Calculated properties

r2SCAN+U+rVV10 predicts that MoCl$_4$ (molybdenum tetrachloride) (space group P$\bar{3}$1m, no. 162) has a maximum atomic magnetic moment μ$_{max}$ of 1.37 μB, a magnetization of 0.00 T and an energy change from FM to the most stable non-FM ordering of -2 meV per magnetic atom.
r²SCAN gives GdOF (space group Cmcm) a maximum atomic magnetic moment μ$_{max}$ of 6.84 μB, a magnetization of 0.00 T and an energy change from FM to the most stable non-FM ordering of -4 meV per magnetic atom.
r2SCAN+U predicts that Mn$_4$VO$_5$ (space group C2/m, no. 12) has a maximum atomic magnetic moment μ$_{max}$ of 4.22 μB, a magnetization of 0.00 T and an energy change from FM to the most stable non-FM ordering of -108 meV per magnetic atom.
r²SCAN gives ZrVGe (space group I4/mmm, no. 139) a maximum atomic magnetic moment μ$_{max}$ of 1.26 μB, a magnetization of 0.00 T, an absolute spin polarisation at the Fermi level of 0.0 % and an energy change from FM to the most stable non-FM ordering of -48 meV per magnetic atom.
r²SCAN gives Th$_2$Co$_{15}$Br$_2$ (space group P$\bar{3}$, no. 147) (remark: the magnetic order is undecided) a maximum atomic magnetic moment μ$_{max}$ of 2.00 μB, a magnetization of 0.98 T, an absolute spin polarisation at the Fermi level of 49 % and an energy change from FM to the most stable non-FM ordering of 0.0 meV per magnetic atom.
optB86b-vdW predicts that RuBr2F (space group Immm) (remark: the magnetic order is undecided) has a maximum atomic magnetic moment μ$_{max}$ of 0.58 μB, a magnetization of 0.13 T, an absolute spin polarisation at the Fermi level of 100 % and an energy change from FM to the most stable non-FM ordering of 1 meV per magnetic atom.
r2SCAN+rVV10 gives MnSnO$_4$ (space group P2$_1$/c, no. 14) a maximum atomic magnetic moment μ$_{max}$ of 2.47 μB, a magnetization of 0.00 T and an energy change from FM to the most stable non-FM ordering of -21.9 meV per magnetic atom.
r2SCAN+U predicts that BaMn$_5$O$_6$ (space group C2, no. 5) has a maximum atomic magnetic moment μ$_{max}$ of 4.00 μB, a magnetization of 0.00 T and an energy change from FM to the most stable non-FM ordering of -134 meV per magnetic atom.
r2SCAN+U predicts that Sr$_3$PbNiO$_6$ (space group R$\bar{3}$c, no. 167) has a maximum atomic magnetic moment μ$_{max}$ of 1.66 μB, a magnetization of 0.00 T and an energy change from FM to the most stable non-FM ordering of -1 meV per magnetic atom.
GGA-PBE gives BeUN$_2$ (space group I$\bar{4}$2d, no. 122) a maximum atomic magnetic moment μ$_{max}$ of 1.55 μB, a magnetization of 0.53 T, an absolute spin polarisation at the Fermi level of 100 % and an energy change from FM to the most stable non-FM ordering of 69 meV per magnetic atom.
r2SCAN+U gives BaFeAlO$_4$ (space group C2, no. 5) a maximum atomic magnetic moment μ$_{max}$ of 3.67 μB, a magnetization of 0.00 T and an energy change from FM to the most stable non-FM ordering of -239.8 meV per magnetic atom.
r²SCAN gives Mn$_4$FeCo$_2$Al (space group P4/nmm, no. 129) a maximum atomic magnetic moment μ$_{max}$ of 3.42 μB, a magnetization of 0.00 T, an absolute spin polarisation at the Fermi level of 0.0 % and an energy change from FM to the most stable non-FM ordering of -92.7 meV per magnetic atom.
r²SCAN predicts that VNi$_3$Be$_4$ (space group P4/mmm, no. 123) has a maximum atomic magnetic moment μ$_{max}$ of 1.46 μB, a magnetization of 0.43 T, an absolute spin polarisation at the Fermi level of 22 % and an energy change from FM to the most stable non-FM ordering of 4.2 meV per magnetic atom.
r²SCAN predicts that LiMgMnH$_6$ (space group I$\bar{4}$m2, no. 119) has a maximum atomic magnetic moment μ$_{max}$ of 1.46 μB, a magnetization of 0.00 T and an energy change from FM to the most stable non-FM ordering of -10 meV per magnetic atom.
r²SCAN gives MnRh$_3$Ti$_2$Te$_3$ (space group Imm2, no. 44) a maximum atomic magnetic moment μ$_{max}$ of 4.31 μB, a magnetization of 0.40 T, an absolute spin polarisation at the Fermi level of 87 % and an energy change from FM to the most stable non-FM ordering of 13 meV per magnetic atom.
r²SCAN gives K$_2$Mn$_3$P$_3$ (space group Imm2, no. 44) (remark: the magnetic order is undecided) a maximum atomic magnetic moment μ$_{max}$ of 3.91 μB, a magnetization of 0.26 T, an absolute spin polarisation at the Fermi level of 90 % and an energy change from FM to the most stable non-FM ordering of -330 meV per magnetic atom.
r2SCAN+rVV10 gives K2GdInSe4 (space group I-42m) a maximum atomic magnetic moment μ$_{max}$ of 7.00 μB, a magnetization of 0.36 T and an energy change from FM to the most stable non-FM ordering of 1 meV per magnetic atom.
r²SCAN gives EuAu$_3$ (space group P6$_3$/mmc, no. 194) a maximum atomic magnetic moment μ$_{max}$ of 6.74 μB, a magnetization of 0.00 T, an absolute spin polarisation at the Fermi level of 0.0 % and an energy change from FM to the most stable non-FM ordering of -4 meV per magnetic atom.
r2SCAN+U gives Na3Fe2O5 (space group P-1) a maximum atomic magnetic moment μ$_{max}$ of 3.96 μB, a magnetization of 0.00 T and an energy change from FM to the most stable non-FM ordering of -6 meV per magnetic atom.
r2SCAN+U predicts that Na$_2$NiIO$_6$ (space group P2$_1$/c, no. 14) has a maximum atomic magnetic moment μ$_{max}$ of 1.81 μB, a magnetization of 0.32 T, an absolute spin polarisation at the Fermi level of 100 % and an energy change from FM to the most stable non-FM ordering of 11 meV per magnetic atom.
r²SCAN predicts that Mn$_{10}$Ir$_{16}$P$_3$ (space group Cmmm, no. 65) (remark: the magnetic order is undecided) has a maximum atomic magnetic moment μ$_{max}$ of 3.56 μB, a magnetization of 0.00 T, an absolute spin polarisation at the Fermi level of 0.0 % and an energy change from FM to the most stable non-FM ordering of -219 meV per magnetic atom.
r²SCAN predicts that TiMn$_3$Pt$_4$ (space group Pm$\bar{3}$m, no. 221) (remark: the magnetic order is undecided) has a maximum atomic magnetic moment μ$_{max}$ of 3.93 μB, a magnetization of 0.32 T, an absolute spin polarisation at the Fermi level of 2 % and an energy change from FM to the most stable non-FM ordering of -117 meV per magnetic atom.
r2SCAN+U gives Tl2Mn2O7 (space group Fd-3m) a maximum atomic magnetic moment μ$_{max}$ of 2.70 μB, a magnetization of 0.57 T and an energy change from FM to the most stable non-FM ordering of 19 meV per magnetic atom. In the lab, Tl2Mn2O7 (Fd-3m) shows an ordered moment of 2.907 μB (for Mn, neutron powder diffraction) and a saturation magnetisation of 0.4 T.
r²SCAN gives CoPdF$_6$ (space group R$\bar{3}$, no. 148) a maximum atomic magnetic moment μ$_{max}$ of 2.69 μB, a magnetization of 0.36 T and an energy change from FM to the most stable non-FM ordering of 9 meV per magnetic atom.